| Formula | Space group | System | Functional | Remark | Result | experiment |
|---|---|---|---|---|---|---|
| Sr2AlVO6 | Fm-3m | - | r2SCAN | - | avg. Bader charge (Sr) 1.62 e; avg. Bader charge (Al) 2.59 e; avg. Bader charge (V) 2.37 e; avg. Bader charge (O) -1.37 e | - |
| wurtzite BeTe | P6$_{3}$mc, no. 186 | electrons | HSE06 with spin–orbit coupling | - | 300 K Seebeck coefficient when doped to 1e+18 carriers per cubic centimeter -549 μV/K; 300 K Seebeck coefficient when doped to 1e+19 carriers per cubic centimeter -353 μV/K; 300 K Seebeck coefficient when doped to 1e+20 carriers per cubic centimeter -179 μV/K; 300 K Seebeck coefficient when doped to 1e+21 carriers per cubic centimeter -77 μV/K | - |
| Pd$_{5}$ErAs | P4/mmm, no. 123 | - | r2SCAN | - | shear modulus G 54 GPa; modulus of elasticity in tension 145 GPa | - |
| Tl3In2I5 | C2/m | - | PBEsol | - | bulk modulus K 18 GPa | - |
| NpHCl$_{6}$ | P$\bar{1}$, no. 2 | - | r²SCAN+rVV10 | - | E$_{f}$ -1.5 eV per atom | - |
| Bi$_{6}$Ba$_{5}$O$_{18}$ | C2/c, no. 15 | - | r2SCAN | - | bulk modulus K 117 GPa | - |
| Cd2Hg2Se3S | C2 | - | HSE06 | - | theoretical energy band gap 0.8 eV | - |
| InS | P6$_{3}$/mmc, no. 194 | holes | r²SCAN with spin–orbit coupling | - | maximum PF/τ at 300 K 6.6 ×10¹⁰ W/(m K² s); maximum PF/τ at 600 K 16 ×10¹⁰ W/(m K² s) | - |
| BaSr3Ni | I4mm | - | r²SCAN+rVV10 | - | bulk modulus K 15 GPa | - |
| GaAlPd$_{5}$Mg | Fmm2, no. 42 | - | PBEsol | - | theoretical energy band gap 0.0 eV | - |
| In$_{2}$ZnGeN$_{4}$ | I$\bar{4}$2m, no. 121 | - | r2SCAN | - | electron effective mass m* 0.10 mₑ | - |
| Sr2RuGaO6 | Fm-3m | - | SCAN+rVV10 | not the ground state | V/N 12 Å³/atom | - |
| NdS$_{2}$ | P4/nmm, no. 129 | - | r2SCAN | - | ħω_p 5.08 eV; rms band velocity at the Fermi level 11.9 ×10⁵ m/s; ρ$_{0λ}$ product 22.6 ×10⁻¹⁶ Ω m²; ħω_p,min 0.25 eV; highest plasma frequency ω$_{p}$ in any direction 6.22 eV; resistivity–mean free path product along the best axis 15.1 ×10⁻¹⁶ Ω m² | - |
| Pd$_{6}$HfSc | Fm$\bar{3}$m, no. 225 | (1 1 1) surface | r2SCAN | - | surface energy 1.8 J m-2 | - |
| Zn$_{5}$Ir$_{6}$Hf | Cmmm, no. 65 | - | r2SCAN | - | ħω_p 5.65 eV; rms band velocity at the Fermi level 6.84 ×10⁵ m/s; ρ$_{0λ}$ product 11.1 ×10⁻¹⁶ Ω m²; ħω_p,min 5.29 eV; highest plasma frequency ω$_{p}$ in any direction 6.13 eV; resistivity–mean free path product along the best axis 9.85 ×10⁻¹⁶ Ω m² | - |
| MgBa$_{2}$SbAs | Cmc2$_{1}$, no. 36 | evaluated at temperature T = 600 K | r²SCAN+rVV10 | - | phononic part of the thermal conductivity for heat flow along the crystallographic a axis 0.89 W/m·K; κ$_{L}$,b 0.49 W/m·K; κ$_{L}$,c 0.75 W/m·K | - |
| BAs | - | Mo$_{i}$ migration, zinc-blende, q = 0 | r2SCAN | In r2SCAN the search met a form with two or more host atoms on other elements' sites, 2.7 eV under the path's top; this method missed its lab check | three-dimensional diffusion barrier 3.54 eV | - |
| bismuthinite (Bi$_{2}$S$_{3}$) | Pnma, no. 62 | - | r²SCAN+rVV10, Reuss's bound at 300 K | - | bulk modulus K 30 GPa | bulk modulus 38.9 GPa (powder, pressure-volume equation of state) |
| CuInCrS4 | Imma | neutral Cu-on-Cr antisite, 28-atom cell | PBEsol | - | average nearest-neighbor outward relaxation at the defect site 0.038 Å; largest displacement of a host atom 0.081 Å | - |
| Ti$_{2}$CaO$_{5}$ | Pbam, no. 55 | - | r2SCAN | - | u$_{rms}$(Ca) along a at 298 K 0.093 Å; rms displacement u$_{rms}$ of Ca along [010] at T = 298 K 0.073 Å; u$_{rms}$,∥c(Ca, 298 K) 0.085 Å; u$_{rms}$(Ti) along a at 298 K 0.073 Å; rms displacement u$_{rms}$ of Ti along [010] at T = 298 K 0.065 Å; u$_{rms}$,∥c(Ti, 298 K) 0.063 Å | - |
| GeSi | Pmma | - | r2SCAN | - | hull distance 10 meV atom⁻¹; cohesive energy (E$_{coh}$) 4.26 eV per atom; mass density 3.91 g/cm3 | - |
| In6AlAs6P | R3m | - | PBEsol | - | stiffness matrix element C44 24.83 GPa; Poisson's ratio (Voigt–Reuss–Hill average) 0.293; Vickers hardness (empirical model) 4.275 GPa; polycrystalline longitudinal sound velocity 4.285 km s⁻¹; speed of sound (shear waves, polycrystal) 2.320 km s⁻¹; Debye temperature derived from elastic moduli 257.0 K | - |
| Al$_{2}$Ca$_{3}$Ge$_{2}$ | Immm, no. 71 | - | r2SCAN | - | luminous transmittance of a 10 nm thick film 26 %; hyperbolic window width 0.36 eV; absorptive part ε$_{2}$ of the interband dielectric function averaged from 800 to 2500 nm 8.2 | - |
| Co2Al4O9 | P-3c1 | (01-13) surface, no spin | r2SCAN | - | surface energy 2.2 J m-2 | - |